DFT results

With r2SCAN+rVV10, we obtain for C10H14B2Cl4N2O4Pt [P-1, #2] an enthalpy of formation of -0.57 eV atom⁻¹.
Calculations on Na3CuCl6 (sodium copper chloride) [R-3m, #166] with r2SCAN+rVV10 yield an enthalpy of formation of -1.47 eV atom⁻¹.
Calculations on In2ZnTe2 (indium zinc telluride) [P21/m, #11] with LDA (remark: doubtful: it includes the strain energy of another functional's geometry) yield an enthalpy of formation of -0.15 eV atom⁻¹.
Calculations on double perovskite Sr2CdTeO6 with r2SCAN yield an enthalpy of formation of -2.19 eV atom⁻¹.
Calculations on Ta2NiIrPt2Zn2 [C222, #21] with HSE06 yield an enthalpy of formation of -0.59 eV atom⁻¹.
Calculations on intermetallic ZrFeNiAl [F-43m, #216] with r2SCAN yield an enthalpy of formation of -0.39 eV atom⁻¹.
With r2SCAN, we obtain for Zr2Ni6Cu [C2/m] an enthalpy of formation of -0.36 eV atom⁻¹.
Calculations on Ag3AlTe4 [I-42m] with r2SCAN+rVV10 yield an enthalpy of formation of -0.14 eV atom⁻¹.
With r2SCAN, we obtain for Ti4NiSi (titanium nickel silicide) [P4/mcc, #124] an enthalpy of formation of -0.47 eV atom⁻¹.
With r2SCAN, we obtain for Fr2NaCmF6 [Fm-3m, #225] an enthalpy of formation of -3.43 eV atom⁻¹.
Calculations on SrYbZn2O2S2 [P3m1, #156] with r2SCAN yield an enthalpy of formation of -2.05 eV atom⁻¹.
With revPBE, we obtain for X2-Y2SiO5 an enthalpy of formation of -3.21 eV atom⁻¹. In the lab, it shows a formation enthalpy of -2868 kJ/mol, or -3.716 eV/atom (high-temperature drop solution calorimetry).
Calculations on tetragonal BaO2 [I4/mmm, #139] with r2SCAN yield an enthalpy of formation of -2.09 eV atom⁻¹. Measurements on BaO2 (I4/mmm) find a formation enthalpy of -634 kJ/mol (298 K).
Calculations on CaRuPdIn [F-43m] with PET-OMat-S (machine-learned potential) yield an enthalpy of formation of -0.18 eV atom⁻¹.
With r2SCAN, we obtain for Sr3B6O11F2 [P21, #4] an enthalpy of formation of -3.05 eV atom⁻¹.
Calculations on intermetallic CoCu [Pm-3m, #221] with PBEsol yield an enthalpy of formation of 0.27 eV atom⁻¹.